Computed values

Crystal; Space group; System; Method; Result; observed
RbNaZn2P2; Pmma; element: Na; PET-MAD, harmonic (on a structure that the potential relaxed and DFT didn't); "MLIP ratio of the top to the bottom of the first phonon gap (1 if gapless) 1.39; zero-point energy from a machine-learned potential 31.0 meV per atom; vibrational entropy at 298 K from a machine-learning potential 213.0 J/(mol K); harmonic phonon heat capacity at 298 K calculated with a machine-learned potential 139.8 J/(mol K); Na-projected average phonon frequency ⟨ω⟩ (ML potential) 103 cm^-1; 1D u_rms (Na, 298 K, ML potential) 0.197 Å"; -
B2 YZn; Pm-3m, no. 221; -; PBEsol, harmonic; "upper bound over lower bound of the lowest phononic bandgap from DFT-PBEsol (taken as 1 without a gap) 1; E_ZPE from PBEsol phonons 21.0 meV per atom; phonon entropy at 298 K calculated with the PBEsol functional 84.0 J/(mol K)"; -
triclinic Li4MoO5; P-1, no. 2; -; r²SCAN, harmonic; "upper edge divided by lower edge of the lowest-frequency gap in the r2SCAN phonon spectrum (set to 1 without a gap) 1; zero-point vibrational energy (ZPVE) from the r2SCAN meta-GGA 72.6 meV per atom; DFT (r2SCAN) vibrational entropy at T = 298 K 159 J/(mol K)"; -
rock-salt NaBr; Fm-3m; -; PET-OMAD-S (machine-learned potential); "directionally averaged linear coefficient of thermal expansion (CTE) at 300 K 40.77 10⁻⁶/K; Grüneisen coefficient at a temperature of 300 K 1.661; C_p at 300 K 51.56 J/(mol K); S(298.15 K) 86.70 J/(mol K)"; linear thermal expansion coefficient = 42 10⁻⁶/K (300 K), Grüneisen parameter = 1.56, heat capacity = 51.4 J/(mol K) (298.15 K, evaluated compilation), standard entropy = 20.1 cal/(mol K) (298 K, heat capacity integration)
B1 cesium iodide (CsI); -; element: Cs; PBEsol, harmonic; "upper bound over lower bound of the lowest phononic bandgap from DFT-PBEsol (taken as 1 without a gap) 1; E_ZPE from PBEsol phonons 8.9 meV per atom; phonon entropy at 298 K calculated with the PBEsol functional 126.8 J/(mol K); vibrational heat capacity at 298 K from PBEsol harmonic phonon calculations 49.6 J/(mol K); phonon band centre of the Cs sublattice (DFT-PBEsol) 48 cm^-1; PBEsol rms displacement of Cs along one axis at 298 K 0.211 Å"; "CsI (B2, Pm-3m): heat capacity = 52.6 J/(mol K) (298.15 K); CsI (Pm-3m): standard entropy = 123.05 J/(mol K) (298.15 K)"
rhombohedral PdPtBr4; R-3, no. 148; -; r²SCAN+rVV10, harmonic; "upper edge divided by lower edge of the lowest-frequency gap in the r2SCAN phonon spectrum (set to 1 without a gap) 1.04; zero-point vibrational energy (ZPVE) from the r2SCAN meta-GGA 25.2 meV per atom; DFT (r2SCAN) vibrational entropy at T = 298 K 243.0 J/(mol K)"; -
trigonal YMnBr; P-3m1, no. 164; double counting: following, kelvin: 600; PBEsol+DMFT at 600 K; "magnetic-ion character at the poorer band edge in DMFT, set to 0 if gapless or if a wide band determines the gap 0.0 %; electronic heat capacity coefficient by DMFT 4.8 mJ/(mol K²)"; -
cubic ordered Sr0.75Ca0.25; Pm-3m, no. 221; -; PET-OMAD-S (machine-learned potential); "directionally averaged linear coefficient of thermal expansion (CTE) at 300 K 23.70 10⁻⁶/K; Grüneisen coefficient at a temperature of 300 K 1.099; C_p at 300 K 25.19 J/(mol K); S(298.15 K) 50.62 J/(mol K)"; -
cubic Ag3Pb; Pm-3m, no. 221; -; PET-OMAD-S (machine-learned potential); "directionally averaged linear coefficient of thermal expansion (CTE) at 300 K 23.75 10⁻⁶/K; Grüneisen coefficient at a temperature of 300 K 2.599; C_p at 300 K 103.88 J/(mol K); S(298.15 K) 201.88 J/(mol K)"; -
rocksalt strontium oxide (SrO); Fm-3m, no. 225; -; GGA-PBE; "directionally averaged linear coefficient of thermal expansion (CTE) at 300 K 14.29 10⁻⁶/K; Grüneisen coefficient at a temperature of 300 K 1.699; C_p at 300 K 46.26 J/(mol K); S(298.15 K) 56.90 J/(mol K)"; linear thermal expansion coefficient = 13.95 10⁻⁶/K (cubic, 298 to 1473 K), Grüneisen parameter = 1.74, heat capacity = 45.14 J/(mol K) (rock salt, 298 K), standard entropy = 54 J/(mol K) (cubic)
trigonal CuScS2; P3m1, no. 156; -; r²SCAN, harmonic; "upper edge divided by lower edge of the lowest-frequency gap in the r2SCAN phonon spectrum (set to 1 without a gap) 1; zero-point vibrational energy (ZPVE) from the r2SCAN meta-GGA 39.0 meV per atom; DFT (r2SCAN) vibrational entropy at T = 298 K 115.6 J/(mol K)"; -
hexagonal LaPtSb; P63mc, no. 186; element: Sb; PBEsol, harmonic, at constant volume; vibrational heat capacity at 298 K from PBEsol harmonic phonon calculations 72.9 J/(mol K); -